Calculated properties

According to r²SCAN+U, Nb2VO6 (P42/mnm) has a ΔE<sub>hull</sub> of 0.0 meV atom⁻¹ and a mass per unit volume of 5.32 g/cm^3.
According to DFT-HSE06, wurtzite indium nitride has a calculated minimum direct band gap of 0.71 eV and a calculated band gap including spin-orbit coupling of 0.71 eV. When it is measured, the band gap is 0.69 eV and the band gap is 0.7 eV (approximate).
At the PBEsol, Reuss's bound at 300 K, on the crystal relaxed again in that level, filled skutterudite CeFe4P12 (Im-3) shows an incompressibility of 172 GPa. Experimentally, it has a bulk modulus of 162 GPa (filled skutterudite, high-pressure X-ray diffraction).
According to r²SCAN+rVV10, URb2Se3S (Immm) has a distance between the nearest uranium and sulfur atoms of 2.57 Å, a distance between the nearest uranium and selenium atoms of 2.60 Å and a distance between the nearest rubidium and selenium atoms of 3.45 Å.
According to rVV10, phenanthrene (C<sub>14</sub>H<sub>10</sub>) (pressurized to 1 GPa) (remark: without LO-TO splitting) has a maximum zone-center phonon frequency (no LO-TO splitting) of 3142 1/cm. Experiment gives C14H10 (P21) at ambient pressure a highest zone-centre phonon of 3088 cm⁻¹ (295 K, Raman scattering).
According to DFT-r2SCAN, the Ba-Sr compound Ba<sub>3</sub>Sr (P-6m2, no. 187) has an enthalpy of formation of 0.0 eV atom⁻¹.
According to HSE06+BSE, BAsH<sub>5</sub>Br (Cmc2<sub>1</sub>, no. 36) has an E<sub>b</sub> (lowest direct exciton) of 1.485 eV, a lowest optically allowed excitonic transition energy of 4.573 eV, an onset energy of strong light absorption (abs. coeff. 10/μm) of 4.499 eV, a reflectance at 589 nm of 9.270 % and a real part of the complex refractive index at 589 nm of 1.875.
According to DFT-r2SCAN, the Ti-Nb-Al compound Ti<sub>9</sub>NbAl<sub>2</sub> (P4/mmm, no. 123) has a mass per unit volume of 4.73 g/cm^3.